First-principles data

dolomite (C2CaMgO6), external pressure of 9 GPa by HSE06@PBE -> calculated VBM–CBM gap 7.35 eV
FeMn3Ti2 (space group P6_3/mmc) by r2SCAN meta-GGA -> maximum on-site magnetic moment 2.21 μB, saturation magnetisation μ_0M_s 0.00 T, abs((N_↑ − N_↓)/(N_↑ + N_↓)) at EF 0.0 %
AlBr3 (space group P2_1/c) by r2SCAN meta-GGA -> D_calc 3.12 g/cm³, signed distance to the hull of all other phases (positive above) -336 meV atom⁻¹, cohesive energy of the solid 3.15 eV per atom; vs lab value: density 3.2 g/cm³ (given as relative density), cohesive energy 2.95 eV per atom (heats of formation)
C_B(0,0) C_B(1,-1) C_B(2,0) C_N(-1,-1) C_N(0,0) C_N(1,-1) O_N(-1,-2) Be_B(0,-1) defect complex in hBN under (−1, −1)% strain by ΔSCF with r2SCAN -> triplet level above the ground state 1.34 eV
Ba4O2SeTe (space group P4mm) by r2SCAN+rVV10 -> atomic volume 30.4 Å³/atom
Ca3O6W (space group R-3) by r2SCAN meta-GGA -> atomic volume 13.9 Å³/atom; vs lab value: Ca3O6W (P21/c): volume 12.91 Å³/atom (diffraction)
In6ScTh (space group Fm-3m), element: Sc by PET-MAD, harmonic (on a structure that the potential relaxed and DFT didn't) -> wavenumber of the lowest-lying q = 0 optical phonon computed with an ML potential (negative for an unstable mode) 49 cm^-1, ML-potential frequency of the top Gamma-point phonon excluding the LO shift 162 cm^-1, lowest cell-doubling zone-boundary phonon frequency (MLIP, imaginary modes shown as negative) 41 cm^-1, largest imaginary phonon frequency from a machine-learning potential (given as negative, 0 if none) 0 cm^-1, highest phonon wavenumber calculated with a machine-learning force field 162 cm^-1, first moment of the normalised phonon DOS from a machine-learned potential 96 cm^-1
L10 PdZn (space group P4/mmm) by r2SCAN meta-GGA -> atomic volume 13.9 Å³/atom; vs lab value: volume 14.06 Å³/atom (diffraction)
Na3SbO4 (space group P2/c) by DFT (PBE) -> D_calc 4.14 g/cm³, signed distance to the hull of all other phases (positive above) -90 meV atom⁻¹, cohesive energy of the solid 3.93 eV per atom
La4MgO6Te (space group P4/mmm) by r2SCAN meta-GGA -> atomic volume 17.9 Å³/atom
MoReS4 (space group C2/m), two-dimensional (2D) nanosheet, 2-layer-thick film by r2SCAN+D3(BJ) -> energy of cleavage 0.50 J m-2
BeCdTe3Zn (space group P3m1) by DFT (PBEsol) (remark: doubtful) -> average electronic part of the relative permittivity 8.566, isotropically averaged refractive index n(λ → ∞) 2.927
Ca2KS12Sr2Ta3 (space group I-42d) by r2SCAN meta-GGA -> net magnetic moment μ 0.00 μ_B/atom
CoMgO2 (space group P3m1) by DFT (PBEsol) -> D_calc 4.158 g/cm³, average distance from each atom to its closest neighbor 1.948 angstrom, a 3.228 angstrom, cell length c 15.30 angstrom, ⟨d⟩ from the Co site to its 4 NNs 1.954 angstrom
ReTe2Zr6 (space group P-62m) by r2SCAN meta-GGA -> net magnetic moment μ 0.00 μ_B/atom
V3CoSi4 (space group R3) by DFT (PBEsol) -> net magnetic moment μ 0.00 μ_B/atom
F7HMo2 (space group I4_1md) by r2SCAN+U -> maximum on-site magnetic moment 1.74 μB, saturation magnetisation μ_0M_s 0.00 T, energy gain of the FM state over the most stable alternative spin configuration -23 meV per magnetic atom
Ni3Sn4(001) (space group C2/m), 9.9 Å thick film by DFT (PBE) (remark: doubtful: it includes the strain energy of another functional's geometry) -> specific surface energy 1.01 J m-2
BaO4SiZn (space group I-4) by r2SCAN meta-GGA -> formation energy from the elements -2.75 eV per atom
SbSF (space group Cmc21) by r2SCAN+D4 -> atomic volume 20.8 Å³/atom
C3P2S4U9 (space group P31m) by r2SCAN meta-GGA -> D_calc 10.87 g/cm³, cohesive energy of the solid 6.18 eV per atom, total DOS at the Fermi energy 1.01 per eV per atom
MnRb2S2 (space group Ibam) by HSE06 hybrid DFT -> calculated smallest valence-to-conduction band separation at the same k-point 3.61 eV
Ge2LaLi2 (space group I4/mmm) by r2SCAN meta-GGA -> net magnetic moment μ 0.00 μ_B/atom
La3Sb3ScTe2 (space group P6_3/mcm) by r2SCAN+rVV10 -> D_calc 6.85 g/cm³, signed distance to the hull of all other phases (positive above) 86 meV atom⁻¹, cohesive energy of the solid 4.82 eV per atom, total DOS at the Fermi energy 0.21 per eV per atom
SrAuSb (space group P63/mmc) by HSE06 hybrid DFT -> D_calc 7.96 g/cm³, signed distance to the hull of all other phases (positive above) -192 meV atom⁻¹
LiSrBi2 (space group P4/nmm) by r2SCAN meta-GGA -> calculated VBM–CBM gap 0.00 eV
2H-CuInO2 (space group P6_3/mmc) by DFT (PBEsol) -> atomic volume 13.7 Å³/atom; vs lab value: CuInO2 (R-3m): volume 13.60 Å³/atom (diffraction)
SSeTi, two-dimensional (2D) nanosheet, cell parameters taken from SnSSe by DFT (PBEsol) (remark: doubtful) -> electron effective mass 0.17 m₀
Rb3LiI4 (space group Pm-3m) by PET-OMAD-S (machine-learned potential) -> K0 12 GPa
SbIO6 (space group R-3) by r2SCAN meta-GGA -> D_calc 6.15 g/cm³, signed distance to the hull of all other phases (positive above) 42 meV atom⁻¹, cohesive energy of the solid 3.28 eV per atom
rutile F2Mg (space group P4_2/mnm), uniaxial strain ∥ [001]: -2% by PET-MAD-S 1.6 (machine-learned potential) -> strain energy per atom 2.466 meV atom⁻¹, uniaxial stress (+ tensile, − compressive) -3.655 GPa
Cl2Mg (space group Fm-3m) by DFT (PBE) -> atomic volume 21.6 Å³/atom; vs lab value: Cl2Mg (P-3m1): volume 22.68 Å³/atom (diffraction)